crystal & symmetry & system & theory & result & experiment \\
\hline
Zn3S2Te & Imm2 & - & Stillinger-Weber (force field) & lowest optical phonon at the zone centre (negative if imaginary) 96.75 cm⁻¹ & - \\
Ba2IrO4 & I4/mmm & -1% uniaxial strain along [110] & MACE-MPA-0 (machine-learned potential) & lowest optical phonon at the zone centre (negative if imaginary) 79.64 cm⁻¹ & - \\
CsRbH$_4$N$_2$ & Pm, no. 6 & - & DFT (PBEsol) & lowest optical phonon at the zone centre (negative if imaginary) 41.51 cm⁻¹; mean electronic relative permittivity 2.955; long-wavelength refractive index (mean over directions) 1.719 & - \\
Pb$_2$CdSnSe$_4$ & P2/m, no. 10 & - & DFT (PBEsol) & lowest optical phonon at the zone centre (negative if imaginary) 33.55 cm⁻¹ & - \\
Ti$_2$RhPtPb$_2$ & P$\bar{6}$m2, no. 187 & using the Ti$_2$RhPtAl$_2$ cell parameters & DFT (PBEsol) & lowest optical phonon at the zone centre (negative if imaginary) 62.52 cm⁻¹ & - \\
Sn2GeSi2 & R-3m & - & DFT (PBEsol) & lowest optical phonon at the zone centre (negative if imaginary) 29.35 cm⁻¹ & - \\
InGa$_3$P$_2$As$_2$ & P3m1, no. 156 & at 4 gigapascals & DFT (PBEsol) & lowest optical phonon at the zone centre (negative if imaginary) 41.58 cm⁻¹ & - \\
SnBiO2Cl & I4mm & - & rev-vdW-DF2 & lowest optical phonon at the zone centre (negative if imaginary) 87.32 cm⁻¹; mean lattice thermal conductivity at 300 K 4.978 W/(m K); lattice thermal conductivity across the c axis at 300 K 6.912 W/(m K); lattice thermal conductivity along the c axis at 300 K 1.109 W/(m K); mean lattice thermal conductivity at 300 K with a single isotope of each element 5.010 W/(m K) & - \\
Ag$_3$BiTe$_4$ & I4/mmm, no. 139 & - & PET-OMat-S (machine-learned potential) & lowest optical phonon at the zone centre (negative if imaginary) 16.91 cm⁻¹ & - \\
CoAs2 & P21/c & - & DFT (PBEsol) & lowest optical phonon at the zone centre (negative if imaginary) 101.5 cm⁻¹; mean lattice thermal conductivity at 300 K 26.97 W/(m K); mean lattice thermal conductivity at 300 K with a single isotope of each element 26.97 W/(m K) & thermal conductivity 11.7 W/(m K) (polycrystal, 300 K, total thermal conductivity) \\
Hg$_4$ZnS$_4$Se & R3m, no. 160 & - & Stillinger-Weber (force field) & lowest optical phonon at the zone centre (negative if imaginary) 32.43 cm⁻¹ & - \\
Ga$_5$P$_3$As$_2$ & Imm2, no. 44 & - & GFN1-xTB (tight binding) & lowest optical phonon at the zone centre (negative if imaginary) 59.49 cm⁻¹ & - \\
WCuAl & Fmmm & - & DFT (PBEsol) & lowest optical phonon at the zone centre (negative if imaginary) 96.42 cm⁻¹ & - \\
HgGaS2 & I4/mcm & on the lattice of InGaS2 & DFT (PBEsol) & lowest optical phonon at the zone centre (negative if imaginary) -167.1 cm⁻¹ & - \\
K$_2$CaCl$_4$ & C2/m, no. 12 & - & MACE-MPA-0 (machine-learned potential) & lowest optical phonon at the zone centre (negative if imaginary) 23.35 cm⁻¹ & - \\
MoAg$_4$ & I4/mmm, no. 139 & - & EAM (force field) & lowest optical phonon at the zone centre (negative if imaginary) 59.80 cm⁻¹ & - \\